| crystal | space group | case | theory | result | observed |
|---|---|---|---|---|---|
| Ga2Cu2MgLa | P-3m1 | - | DFT-r2SCAN | formation energy -0.42 eV/atom | - |
| Fe10ZrSi2 | Immm | - | r²SCAN with spin–orbit coupling | spin-only magnetisation 1.69 T | - |
| LuCsSe2 | R-3m | - | r²SCAN+rVV10 | energy above the convex hull 0.0 meV/atom; atomisation energy per atom 4.66 eV/atom; density 6.32 g/cm^3 | - |
| Ti2Cu2InGa | P-6m2 | on the lattice of Ti2Pd2InGa | DFT-PBEsol | ρab (phonon-limited, 300 K) 129.5 μΩ cm; e-ph resistivity at 300 K (I ∥ c) 19.18 μΩ cm; EPC constant λ 0.575; mean free path le of conduction electrons at 300 K 2.592 nm | - |
| stannite CdCu2GeSe4 | - | electrons as charge carriers | HSE06 with spin–orbit coupling | peak τ-scaled power factor σS²/τ at 300 K 1.7 ×10¹⁰ W/(m K² s); peak τ-scaled power factor σS²/τ at 600 K 6.9 ×10¹⁰ W/(m K² s); peak τ-scaled power factor σS²/τ at 900 K 15 ×10¹⁰ W/(m K² s) | - |
| PdHg2Rb2Cl8 | C2/m | electrons as charge carriers | HSE06 with spin–orbit coupling | peak τ-scaled power factor σS²/τ at 300 K 14 ×10¹⁰ W/(m K² s); peak τ-scaled power factor σS²/τ at 600 K 18 ×10¹⁰ W/(m K² s); peak τ-scaled power factor σS²/τ at 900 K 20 ×10¹⁰ W/(m K² s) | - |
| Ti11Li4O24 | P1 | - | DFT-HSE06 | computed smallest valence-to-conduction band separation at the same k-point 4.27 eV | - |
| Rh3Li2B2 | Pbam | - | DFT-r2SCAN | Rh–B nearest-neighbor distance 2.16 angstrom; distance between nearest lithium atoms 2.33 angstrom | - |
| GaPTeSe3 | P1 | - | r²SCAN+rVV10 and r²SCAN | wavenumber ν̃ of the most intense IR line 372 cm-1; integrated molar absorption coefficient of the strongest IR band 212 km/mol; total intensity of the IR-active modes 1231 km/mol; largest ωLO among the polar modes 420 cm-1 | - |
| MgBeAlF7 | Cmce | - | DFT-HSE06 | computed E_gap 9.50 eV | - |
| V2LiI6 | C2 | - | r²SCAN+U+rVV10 | principal component of the electric field gradient at the lithium site 0.00 ×10²¹ V/m² | - |
| PtTe2 | P-3m1 | - | PBEsol with spin–orbit coupling | intrinsic resistivity at 300 K 21.0 μΩ cm | - |
| BiIn2V9 | P-3c1 | - | DFT-r2SCAN | formation energy 0.03 eV/atom | - |
| Ni2Co(0 0 1) slab | Immm | 14.7 Å thick | DFT (LDA) | net spin moment 0.97 μB/atom | - |
| NiZr4P(0 0 1) slab | P4/mcc | top layer a half layer of NiP, then 4 Zr | DFT-r2SCAN | outward shift δz of outer Ni atoms with respect to mid-slab -0.23 angstrom; outward shift δz of outer P atoms with respect to mid-slab -0.32 angstrom | - |
| Sr5Si6 | Cmmm | - | DFT-r2SCAN | CIE L* 62; CIELAB a* 0.00; b* (CIELAB color) -9; chroma C* 9 | - |
| Ga2ZnAg5 | Pbam | - | DFT-r2SCAN | electron occupation of the 4p subshell per gallium atom 2.7; occupied Ga 4p band centre relative to EF -3.43 eV | - |
| AlInPd2 | P4/mmm | - | DFT-r2SCAN | formation energy -0.73 eV/atom | - |
| Bi3Ba6As | P2_1/c | - | r²SCAN+rVV10 | energy above the convex hull 62 meV/atom; atomisation energy per atom 3.57 eV/atom; density 5.38 g/cm^3; formation enthalpy with spin-orbit coupling -1.157 eV/atom | - |
| Sb4SSe3Te2 | R3m | - | TASK | hole eff. mass (directional harmonic avg.) 0.989 m₀ | - |
| Pd2Si | Fm-3m | - | DFT-PBEsol | mean atomic volume 15.1 Å^3/atom | Pd2Si (P-62m): volume 13.94 Å³/atom (diffraction) |
| GaAu6AgBa2 | R-3m | - | DFT-r2SCAN | ħω_p (intraband, unscreened) 4.02 eV; minimum unscreened ħω_p over polarizations 2.81 eV; negative of the ratio of the real to the imaginary part of the permittivity at 633 nm 0.14; opaque-surface solar absorptance α_sol 41 %; visible transmittance T_vis at a film thickness of 10 nm 29 %; width of the hyperbolic region 0.00 eV | - |
| TbRh2B2C | I4/mmm | - | DFT-r2SCAN | interband part of Im ε(ω) at a photon energy of 3 eV 15; interband part of Im ε(ω) at a photon energy of 5 eV 7.0 | - |
| Bi2O2Se | I4/mmm | - | r²SCAN shifted to the HSE06 gap | refractive index for 589 nm light polarised normal to the c axis 4.07; refractive index nc at 589 nm 3.30 | - |
| GaIn3Ca2Te8 | Pm | +1.2% (010) biaxial strain | PET-OMat-S (machine-learned potential) | mean atomic volume 35.2 Å^3/atom | - |
| Mg2Li2Te3 | Cmcm | pH: 7 | a Pourbaix diagram (r²SCAN, with tabulated energies of ions and oxides) | ΔG_pbx (pH 7, 0 V) 1.01 eV/atom; proportion of atoms other than O and H forming aqueous or gaseous species at 0 V and pH 7 57 %; Pilling–Bedworth ratio for the O-containing solids formed at pH 7 and 0 V 0.0 | - |
| cubic Laves phase Cr2Ta(1 1 0) slab | - | top layer a half layer of Cr, then TaCr | DFT-r2SCAN | workfunction 4.38 eV | - |
| MnLaGeO5 | P-1 | - | r²SCAN+U shifted to the HSE06 gap | principal refractive index at 589 nm (33° from a) 1.94; principal refractive index at 589 nm (16° from b) 2.02; principal refractive index at 589 nm (axis inclined 4° to c) 2.14 | - |
| TaCs3Se4 | Pnma | for T = 300 K | r²SCAN+rVV10 | phonon frequency at which cumulative κ_lat reaches 50% of the total 20 cm-1; phonon frequency at which cumulative κ_lat reaches 90% of the total 64 cm-1 | - |
| AlRuTi | P-62m | - | DFT-r2SCAN | formation energy -0.61 eV/atom | - |
| Ta2SrS6 | C2/m | - | r²SCAN+rVV10 | C46 1.9 GPa | - |
| Sc5Ga2Bi2 | Cmce | - | DFT-r2SCAN | Fermi-level DOS including spin-orbit effects 0.36 per eV per atom | - |